{"formula": "nickel diphosphide (NiP2)", "sg": "P21/c", "xc": "PET-OMAD-S (machine-learned potential)", "lowest ω_opt(Γ) (< 0 if imaginary) [cm^-1]": 153.9, "isotropically averaged linear thermal expansion coefficient (TEC) at 300 K [10⁻⁶/K]": 9.187, "thermodynamic Grüneisen parameter γth at 300 K": 1.347, "isobaric heat capacity at 300 K [J/(mol K)]": 63.84, "absolute entropy at 298.15 K [J/(mol K)]": 65.79, "experiment": "NiP2 (C2/c): standard entropy = 73.3 J/(mol K) (298 K); NiP2 (cubic pyrite type, Pa-3): heat capacity = 66.96 J/(mol K) (ceramic, 303.64 K, calorimetry with 4He cooling)"}